{"formula": "ZrNiPt2", "sg": "I4/mmm", "xc": "r2SCAN meta-GGA", "hull distance [meV atom⁻¹]": 63, "E_coh per atom [eV atom⁻¹]": 6.30, "DOS at the Fermi level [per eV per atom]": 0.45, "unenhanced Sommerfeld coefficient γ [mJ/(mol K²)]": 4.20, "calculated density [g/cm3]": 14.61, "heat of formation with spin-orbit effects included [eV atom⁻¹]": -0.857}
{"formula": "Ag2Au6Sb", "sg": "Cmmm", "xc": "r2SCAN meta-GGA", "hull distance [meV atom⁻¹]": 107, "E_coh per atom [eV atom⁻¹]": 3.16, "DOS at the Fermi level [per eV per atom]": 0.30, "unenhanced Sommerfeld coefficient γ [mJ/(mol K²)]": 6.30, "calculated density [g/cm3]": 14.89, "heat of formation with spin-orbit effects included [eV atom⁻¹]": 0.054}
{"formula": "Ga-1212 (Sr2YCu2GaO7)", "xc": "r2SCAN meta-GGA", "constant-volume heat capacity at 50 K [J/(mol K)]": 48, "constant-volume heat capacity at 100 K [J/(mol K)]": 129, "constant-volume heat capacity at 200 K [J/(mol K)]": 224, "constant-volume heat capacity at 298 K [J/(mol K)]": 266, "constant-volume heat capacity at 600 K [J/(mol K)]": 307, "constant-volume heat capacity at 1000 K [J/(mol K)]": 317}
{"formula": "Fe5Ga4Si", "sg": "P4/mmm", "xc": "PBEsol+DMFT", "Sommerfeld constant [mJ/(mol K²)]": 55.37}
{"formula": "Zr4AgZn5", "sg": "P4/mmm", "xc": "r2SCAN meta-GGA", "hull distance [meV atom⁻¹]": 64, "E_coh per atom [eV atom⁻¹]": 3.55, "DOS at the Fermi level [per eV per atom]": 0.37, "unenhanced Sommerfeld coefficient γ [mJ/(mol K²)]": 8.6, "calculated density [g/cm3]": 7.47}
{"formula": "BaPdO3", "sg": "Pm-3m", "xc": "PBEsol+DMFT", "Sommerfeld constant [mJ/(mol K²)]": 3.165}
{"formula": "ordered Ga0.5Al0.5P0.5Sb0.5", "sg": "Pmm2", "xc": "r2SCAN meta-GGA", "lowest ω_opt(Γ) (< 0 if imaginary) [cm^-1]": 84.79, "directionally averaged linear coefficient of thermal expansion (CTE) at 300 K [ppm/°C]": 5.129, "mean Gruneisen parameter ⟨γ⟩ (300 K)": 0.695, "heat capacity C_p at 300 K [J/(mol K)]": 44.84, "entropy at 298.15 K [J/(mol K)]": 58.50}
{"formula": "CoMn4O8", "sg": "C2/m", "xc": "r2SCAN meta-GGA", "hull distance [meV atom⁻¹]": 76, "E_coh per atom [eV atom⁻¹]": 4.97, "DOS at the Fermi level [per eV per atom]": 0.09, "unenhanced Sommerfeld coefficient γ [mJ/(mol K²)]": 2.7, "calculated density [g/cm3]": 4.80}
{"formula": "CaCo2B2N", "sg": "I4/mmm", "case": "(100) surface, 5.1 Å film", "xc": "PBEsol+DMFT", "Sommerfeld constant [mJ/(mol K²)]": 18.168}
{"formula": "CoNi2Be3", "sg": "P-3m1", "case": "double counting: fixed, bands: r2scan, kelvin: 600", "xc": "r²SCAN+DMFT at 600 K with a fixed double counting", "magnetic-ion contribution to the states at the poorer edge of the DMFT gap (0 if there is no gap or a wide band sets it) [%]": 0.00, "electronic heat capacity coefficient by DMFT [mJ/(mol K²)]": 4.2}
{"formula": "Pt12CoNi2", "sg": "I4/m", "xc": "PBEsol+DMFT", "Sommerfeld constant [mJ/(mol K²)]": 101.80}
{"formula": "PuAl3", "sg": "R-3m", "xc": "r2SCAN meta-GGA", "E_coh per atom [eV atom⁻¹]": 3.89, "DOS at the Fermi level [per eV per atom]": 0.77, "unenhanced Sommerfeld coefficient γ [mJ/(mol K²)]": 7.24, "calculated density [g/cm3]": 7.01, "heat of formation with spin-orbit effects included [eV atom⁻¹]": -0.394, "experimental value": "formation enthalpy -180.7 kJ/mol, or -0.4683 eV/atom (9-layer polytype, solution calorimetry); PuAl3 (hexagonal, P63/mmc): density 6.894 g/cm³ (form stable below 1188 K, X-ray density)"}
{"formula": "CuSn with silver occupying 4 out of 10 copper sites and zinc occupying 2 out of 10 tin sites", "xc": "r2SCAN meta-GGA", "remark": "it fails the test of stability", "volume change on formation from the elements [%]": -0.153, "energy of formation ΔE_f [eV/atom]": 0.0173, "energy with respect to the most stable combination of other phases [eV/atom]": 0.065}
{"formula": "CeMg12", "sg": "I4/mmm", "xc": "r2SCAN meta-GGA", "hull distance [meV atom⁻¹]": 0.0, "E_coh per atom [eV atom⁻¹]": 1.93, "DOS at the Fermi level [per eV per atom]": 0.40, "unenhanced Sommerfeld coefficient γ [mJ/(mol K²)]": 12.3, "calculated density [g/cm3]": 2.29}
{"formula": "B2AsSb", "sg": "P-4m2", "xc": "r2SCAN meta-GGA", "entropy at 298.15 K [J/(mol K)]": 72.68}
{"formula": "Pd2AgAu", "sg": "I4/mmm", "xc": "r2SCAN meta-GGA", "hull distance [meV atom⁻¹]": 11, "E_coh per atom [eV atom⁻¹]": 3.72, "DOS at the Fermi level [per eV per atom]": 0.43, "unenhanced Sommerfeld coefficient γ [mJ/(mol K²)]": 4.08, "calculated density [g/cm3]": 13.37, "heat of formation with spin-orbit effects included [eV atom⁻¹]": -0.097}
{"formula": "Au5Si2Te7", "sg": "C2", "xc": "r²SCAN+rVV10", "hull distance [meV atom⁻¹]": 95, "E_coh per atom [eV atom⁻¹]": 3.29, "DOS at the Fermi level [per eV per atom]": 0.32, "unenhanced Sommerfeld coefficient γ [mJ/(mol K²)]": 10.5, "calculated density [g/cm3]": 7.91, "heat of formation with spin-orbit effects included [eV atom⁻¹]": 0.025}
{"formula": "MnRuRhGa", "sg": "F-43m", "xc": "r2SCAN meta-GGA", "hull distance [meV atom⁻¹]": 11, "E_coh per atom [eV atom⁻¹]": 4.95, "DOS at the Fermi level [per eV per atom]": 0.49, "unenhanced Sommerfeld coefficient γ [mJ/(mol K²)]": 4.68, "calculated density [g/cm3]": 10.13}
{"formula": "YSn4", "sg": "Imma", "xc": "r2SCAN meta-GGA", "hull distance [meV atom⁻¹]": 109, "E_coh per atom [eV atom⁻¹]": 3.71, "DOS at the Fermi level [per eV per atom]": 0.41, "unenhanced Sommerfeld coefficient γ [mJ/(mol K²)]": 4.80, "calculated density [g/cm3]": 7.01, "heat of formation with spin-orbit effects included [eV atom⁻¹]": -0.273}
{"formula": "B4AsP3", "sg": "P-43m", "xc": "PET-OMAD-S (machine-learned potential)", "directionally averaged linear coefficient of thermal expansion (CTE) at 300 K [ppm/°C]": 3.093, "mean Gruneisen parameter ⟨γ⟩ (300 K)": 0.654, "heat capacity C_p at 300 K [J/(mol K)]": 125.76, "entropy at 298.15 K [J/(mol K)]": 96.96}
{"formula": "TiVW2N2", "sg": "Imm2", "xc": "PBEsol+DMFT", "Sommerfeld constant [mJ/(mol K²)]": 9.036}
{"formula": "Mn3Se4", "sg": "P-1", "xc": "r2SCAN meta-GGA", "hull distance [meV atom⁻¹]": 24, "E_coh per atom [eV atom⁻¹]": 3.63, "DOS at the Fermi level [per eV per atom]": 0.11, "unenhanced Sommerfeld coefficient γ [mJ/(mol K²)]": 1.82, "calculated density [g/cm3]": 5.38}
{"formula": "Y3Pd", "sg": "Pnma", "xc": "r2SCAN meta-GGA", "constant-volume heat capacity at 50 K [J/(mol K)]": 48.8, "constant-volume heat capacity at 100 K [J/(mol K)]": 80.8, "constant-volume heat capacity at 200 K [J/(mol K)]": 94.4, "constant-volume heat capacity at 298 K [J/(mol K)]": 97.2, "constant-volume heat capacity at 600 K [J/(mol K)]": 99.2, "constant-volume heat capacity at 1000 K [J/(mol K)]": 99.6}
{"formula": "Sr7Ru4O19", "sg": "C2/m", "xc": "r2SCAN meta-GGA", "S_vib(50 K) [J/(mol K)]": 60, "S_vib(100 K) [J/(mol K)]": 207, "S_vib(200 K) [J/(mol K)]": 486, "S_vib(298 K) [J/(mol K)]": 708, "S_vib(600 K) [J/(mol K)]": 1173, "S_vib(1000 K) [J/(mol K)]": 1539}
{"formula": "Y2Pt6GaB", "sg": "R-3m", "xc": "r2SCAN meta-GGA", "hull distance [meV atom⁻¹]": 27, "E_coh per atom [eV atom⁻¹]": 6.14, "DOS at the Fermi level [per eV per atom]": 0.19, "unenhanced Sommerfeld coefficient γ [mJ/(mol K²)]": 4.4, "calculated density [g/cm3]": 13.55, "heat of formation with spin-orbit effects included [eV atom⁻¹]": -0.968}
{"formula": "Sc2InN3", "sg": "P2/m", "xc": "r2SCAN meta-GGA", "lowest ω_opt(Γ) (< 0 if imaginary) [cm^-1]": 120.1, "directionally averaged linear coefficient of thermal expansion (CTE) at 300 K [ppm/°C]": 8.406, "mean Gruneisen parameter ⟨γ⟩ (300 K)": 1.863, "heat capacity C_p at 300 K [J/(mol K)]": 119.64, "entropy at 298.15 K [J/(mol K)]": 111.60}
{"formula": "Hf2CrMn3", "sg": "R-3m", "xc": "PBEsol+DMFT", "Sommerfeld constant [mJ/(mol K²)]": 53.718}
{"formula": "Ag2ZnSnS4", "sg": "I-42m", "xc": "r2SCAN meta-GGA", "constant-volume heat capacity at 50 K [J/(mol K)]": 71.2, "constant-volume heat capacity at 100 K [J/(mol K)]": 120.8, "constant-volume heat capacity at 200 K [J/(mol K)]": 168.8, "constant-volume heat capacity at 298 K [J/(mol K)]": 184.0, "constant-volume heat capacity at 600 K [J/(mol K)]": 195.2, "constant-volume heat capacity at 1000 K [J/(mol K)]": 198.4}
{"formula": "NiZn2In", "sg": "P63/mmc", "xc": "PBEsol+DMFT", "Sommerfeld constant [mJ/(mol K²)]": 2.892}
{"formula": "La4SiO8", "sg": "Pnma", "xc": "r2SCAN meta-GGA", "constant-volume heat capacity at 50 K [J/(mol K)]": 51, "constant-volume heat capacity at 100 K [J/(mol K)]": 124, "constant-volume heat capacity at 200 K [J/(mol K)]": 213, "constant-volume heat capacity at 298 K [J/(mol K)]": 256, "constant-volume heat capacity at 600 K [J/(mol K)]": 303, "constant-volume heat capacity at 1000 K [J/(mol K)]": 316}
{"formula": "Y2AuGa3", "sg": "Fmmm", "xc": "r2SCAN meta-GGA", "hull distance [meV atom⁻¹]": 29, "E_coh per atom [eV atom⁻¹]": 4.18, "DOS at the Fermi level [per eV per atom]": 0.44, "unenhanced Sommerfeld coefficient γ [mJ/(mol K²)]": 6.24, "calculated density [g/cm3]": 7.77, "heat of formation with spin-orbit effects included [eV atom⁻¹]": -0.832}
{"formula": "NbSn2S2Se4", "sg": "P3m1", "case": "-1.2% biaxial strain in the (0001) plane", "xc": "PBEsol+DMFT", "Sommerfeld constant [mJ/(mol K²)]": 12.492}